Computed values

## HgCu2SiTe2Se2 [C2, No. 5], missing silicon atom
r²SCAN+rVV10 with HSE06 band edges results
unpaired-spin count for q = 0: 0.00
unpaired-spin count for q = -2: 0.00
unpaired-spin count for q = -3: 1

## Cu2RhBa [R3m, No. 160]
r2SCAN results
EFG V_zz (Ba): -13.4 ×10²¹ V/m²
Ba quadrupolar asymmetry parameter η_Q: 0.00
Ba quadrupolar coupling magnitude: 76.5 MHz
highest NQR transition frequency for Ba: 38.3 MHz
EFG V_zz (Rh): 7.03 ×10²¹ V/m²
Rh quadrupolar asymmetry parameter η_Q: 0.00

## KBH4 [P42/nmc, No. 137]
r2SCAN results
H quadrupolar asymmetry parameter η_Q: 0.00
H quadrupolar coupling magnitude: 0.124 MHz
highest NQR transition frequency for H: 0.093 MHz

## C26H6F4N4S4 [P-1, No. 2]
HSE06 results
calculated direct gap E_g^dir: 0.72 eV
calculated electronic band gap E_g with SOC included: 0.70 eV

## Zn2PtMg3Y3 [P-62m, No. 189], (11-20) surface, outermost layer 2 Mg, subsurface PtZn2
r2SCAN results
WF: 3.60 eV

## amorphous B61C27N12 at 1.921 g/cm³
r²SCAN with HSE06's shift results
remark: a learned potential made the glass; this method failed a lab check: refractive index
index of refraction at 633 nm: 2.653

## C4H6Cl10Si4 [P-1], at 2 GPa
rVV10 results
lowest Γ-point phonon frequency excluding acoustic modes (imaginary reported as negative): 58.08 cm⁻¹

## LuPdAl [P-62m]
r2SCAN results
reflectance at 450 nm: 46 %
reflectance at 550 nm: 47 %
reflectance at 633 nm: 51 %
reflectance at 650 nm: 51 %

## PdZr2Se6 [C2/m]
r²SCAN+rVV10 results
bare intraband plasma frequency ħω_p: 2.29 eV
minimum unscreened ħω_p over polarizations: 0.37 eV
lowest-energy plasmon: 19.30 eV
solar absorptance α_s (opaque): 63 %
visible light transmittance of a 10 nm film: 39 %
bandwidth of hyperbolic dispersion: 0.48 eV

## Li3FeV(PO4)2(OH)2 [P1]
r²SCAN+U results
EFG V_zz (Fe): 19.1 ×10²¹ V/m²
Fe quadrupolar asymmetry parameter η_Q: 0.19
EFG V_zz (V): -7.74 ×10²¹ V/m²
V quadrupolar asymmetry parameter η_Q: 0.66
V quadrupolar coupling magnitude: 9.73 MHz
highest NQR transition frequency for V: 1.99 MHz

## RbBaUBr6 [P-31c]
r²SCAN+U results
magnetization M: 0.33 μ_B/atom

## zinc-blende ZnSe [F-43m, No. 216], chlorine dopant on a selenium site neighboring a chlorine dopant on a selenium site
HSE06 results
remark: the host may rearrange around Cl_Se–Cl_Se(0)
E_bind (energy released on pairing) for n-type limit, E_F = E_c: 0.38 eV
E_bind (energy released on pairing) for neutral pair from neutral constituents: 0.38 eV

## Al2PtSrSi [I4mm, No. 107]
r2SCAN results
Pt–Al nearest-neighbor distance: 2.50 Å
Pt–Si nearest-neighbor distance: 2.51 Å
Sr–Si nearest-neighbor distance: 3.17 Å

## C17H13F3O5S [P-1, No. 2]
HISS results
calculated E_g^dir: 2.653 eV
m_h* (harmonic average over directions): 1.849 m₀

## Ba2In2O5 [Ima2]
HSE06 results
calculated VBM–CBM gap: 2.19 eV
experiment: optical gap 2.94 eV (at an unstated temperature, by diffuse reflectance spectroscopy, on a polycrystal)

## ordered Zr0.8Ti0.2 [Ibam, No. 72]
r2SCAN results
plasma frequency ω_p: 2.41 eV
rms Fermi velocity ⟨v_F²⟩^(1/2): 2.25 ×10⁵ m/s
resistivity–mean free path product (ρλ): 20.5 ×10⁻¹⁶ Ω m²
plasma frequency along the direction where it is lowest: 2.35 eV
largest principal value of ω_p: 2.49 eV
product of bulk resistivity and mean free path (ρ_0λ) along the optimal axis: 18.7 ×10⁻¹⁶ Ω m²